Computed values

| formula | space group | case | functional | remark | result | experiment |
|---|---|---|---|---|---|---|
| C10H20CuN2O6 | P2_1/c | - | r²SCAN+rVV10 | - | field gradient Vzz (N) -5.84 ×10²¹ V/m²; field gradient's asymmetry (N) 0.47; quadrupole coupling size (N) 2.89 MHz; highest NQR line (N) 2.51 MHz; field gradient Vzz (Cu) -12.5 ×10²¹ V/m²; field gradient's asymmetry (Cu) 0.27 | - |
| RbHfF5 | Cmce | Nb_Hf | r²SCAN with HSE06 band edges | - | emission width at 300 K (hole capture at charge 0) 0.76 eV | - |
| Y2MnC2 | Pnma | - | r²SCAN | - | states at the Fermi level per eV per atom of its element (Y 4d) 0.29; states at the Fermi level per eV per atom of its element (Mn 3d) 0.37; states at the Fermi level per eV per atom of its element (C 2p) 0.094 | - |
| CoCu6Al(11-20) surface | R-3m | 8.0 Å film | PBEsol | - | mean distance to the nearest neighbour 2.436 Å; distance between the film's outermost nuclei 6.286 Å; shortest distance between two atoms 2.402 Å | - |
| Ba6Mg7F26 | Immm | - | r²SCAN | - | strongest infrared line 451 cm-1; strongest infrared line's intensity 847 km/mol; total infrared intensity 9700 km/mol; highest polar longitudinal frequency 583 cm-1 | - |
| Ti6GeN | R-3m | - | r²SCAN | - | plasma frequency 2.43 eV; rms Fermi velocity 2.74 ×10⁵ m/s; resistivity times mean free path 24.4 ×10⁻¹⁶ Ω m²; lowest plasma frequency 2.12 eV; highest plasma frequency 2.94 eV; resistivity times mean free path along best axis 17.3 ×10⁻¹⁶ Ω m² | - |
| weberite-type Y3TaO7 | C222_1 | Y_Ta | r²SCAN with HSE06 band edges | - | emission width at 300 K (electron capture at charge -1) 0.72 eV | - |
| quartz (silicon dioxide) | P3_221 | C_Si | HSE06 | some electrons of C_Si(-2) may be the host's own; the host may rearrange around C_Si(-2) | net spin moment (charge -2) 0 μB | - |
| HfTi3C2 | P-3m1 | - | r²SCAN | - | electrons per atom (filled shells, Hf 5d) 3.0; band centre from the Fermi level (filled shells, Hf 5d) -2.36 eV; electrons per atom (filled shells, Ti 3d) 2.8; band centre from the Fermi level (filled shells, Ti 3d) -1.93 eV; electrons per atom (filled shells, C 2p) 3.4; band centre from the Fermi level (filled shells, C 2p) -3.45 eV | - |
| Pb2CdGeTe4 | R-3m | - | r²SCAN+rVV10 | - | energy of formation -0.34 eV/atom | - |
| Sc4HfN4 | R-3m | - | r²SCAN | - | plasma energy 3.7 eV; root mean square Fermi speed 0.42 ×10⁶ m/s; states of both spins at Fermi level 0.37 per eV per atom; electron phonon coupling lambda 0.37; transport electron phonon coupling 0.41; phonon energy below which half of the transport coupling lies 39 meV | - |
| non-crystalline silicon-boron-carbon-nitrogen (9 at.% Si, 25 at.% B, 56 at.% C and 10 at.% N, density 3.165 g/cm³) | - | - | r²SCAN+rVV10 | a learned potential made the glass | Young's modulus 502 GPa; mean coordination 3.92; mean bond length 1.621 Å; formation energy 0.268 eV/atom; pressure 18 GPa | - |
| Mn(H2SO4)2(HSO4)2 | P2_1/c | - | r²SCAN+U+rVV10 | - | energy of formation -1.40 eV/atom | - |
| monoclinic lithium sulphate | - | electron carriers | HSE06 + SOC | - | highest power factor over relaxation time (300 K) 3.3 ×10¹⁰ W/(m K² s); highest power factor over relaxation time (600 K) 9.2 ×10¹⁰ W/(m K² s); highest power factor over relaxation time (900 K) 16 ×10¹⁰ W/(m K² s) | - |
| Ca2Au2Sn3 | C2/m | - | r²SCAN | - | width of hyperbolic range 0.00 eV; mean interband ε2 from 800 to 2500 nm 37 | - |
| In6IrCl10 | P-1 | - | r²SCAN+rVV10 | - | nearest neighbours (In–Cl) 2.49 Å; nearest neighbours (In–Ir) 2.56 Å | - |
| Fe3Si | Fm-3m | - | optB86b-vdW | - | net moment 1.21 μB/atom | saturation moment per atom 1.2 μB (saturation magnetization) |
| gamma-Ba4Ta2O9 | P6_3/m | - | r²SCAN | - | electronic permittivity 3.63; ionic permittivity 13.4; refractive index 1.91; birefringence 0.103; reflectance below the gap 0.097; electronic polarisability 29.7 Å³ per formula unit | - |
| Cs4La3PuTe8 | R-3m | - | r²SCAN+rVV10 | - | field gradient Vzz (La) 2.41 ×10²¹ V/m²; field gradient's asymmetry (La) 0.26; quadrupole coupling size (La) 12.0 MHz; highest NQR line (La) 2.55 MHz | - |
| GaAl3N3P | Cm | +3% biaxial strain in the (010) plane | PBEsol | - | density of states within about 0.2 eV of the Fermi level 0.085 states/eV per atom; energy relative to the unstrained cell 17.68 meV/atom; mean in-plane stress, positive in tension 6.962 GPa | - |
| Nb4Mo2SiGe3 | Amm2 | - | PBEsol | - | volume 15.7 Å³/atom | - |
| Sc4In3Sn | Pmm2 | - | r²SCAN | - | energy of formation -0.50 eV/atom | - |
| Ba4Bi3O11 | Amm2 | - | r²SCAN | - | electrons per atom (filled shells, Ba 5p) 5.9; band centre from the Fermi level (filled shells, Ba 5p) -11.99 eV; electrons per atom (filled shells, Bi 6s) 1.1; band centre from the Fermi level (filled shells, Bi 6s) -9.41 eV; electrons per atom (filled shells, Bi 6p) 1.2; band centre from the Fermi level (filled shells, Bi 6p) -4.76 eV | - |
| TlBiCdCl6 | P-31c | - | r²SCAN+rVV10 | - | field gradient Vzz (Tl) -0.35 ×10²¹ V/m²; field gradient's asymmetry (Tl) 0.00; field gradient Vzz (Bi) 2.13 ×10²¹ V/m²; field gradient's asymmetry (Bi) 0.00; quadrupole coupling size (Bi) 21.8 MHz; highest NQR line (Bi) 3.63 MHz | - |
| NaTi2O2(AsO4) | C2/c | - | r²SCAN | - | mean Bader charge (Na) 0.89 e; mean Bader charge (Ti) 2.26 e; mean Bader charge (As) 1.83 e; mean Bader charge (O) -1.21 e | - |
| Mg2NiPdGe2 | Ibam | - | r²SCAN | - | plasma frequency 4.96 eV; rms Fermi velocity 5.54 ×10⁵ m/s; resistivity times mean free path 11.5 ×10⁻¹⁶ Ω m²; lowest plasma frequency 4.65 eV; highest plasma frequency 5.13 eV; resistivity times mean free path along best axis 10.3 ×10⁻¹⁶ Ω m² | - |
| TiO2/GaN (0001) stack | - | - | r²SCAN with hybrid band edges | a learned potential made the glass; this method failed its lab check | hole barrier 0.94 eV; photoemission threshold 3.71 eV | the interface of GaN with TiO2: valence band offset 0.09 eV (GaN's edge is the higher, oxidised Ti film, XPS) |
| wolfram (W) | Im-3m | +0.5% uniaxial strain along [111] | PET-OMat-S (machine-learned potential) | - | volume 16.2 Å³/atom | unstrained W (Im-3m): volume 15.85 Å³/atom (298 K, diffraction) |
| Ca6Ag16N | Im-3m | - | r²SCAN | - | energy of formation -0.31 eV/atom | - |
| NiHfO3 | R-3 | - | r²SCAN+U | without LO-TO splitting | top optical phonon 679 cm-1 | - |
| (NH4)2(N2H6)(SO4)2 | P-1 | - | r²SCAN+rVV10 | - | nearest neighbours (N–H) 1.02 Å; nearest neighbours (S–O) 1.48 Å | - |
| HfP2S6 | R3 | at 300 K | r²SCAN+rVV10 | - | lattice thermal conductivity (a) 7.5 W/(m K); lattice thermal conductivity (b) 7.5 W/(m K); lattice thermal conductivity (c) 1.5 W/(m K) | - |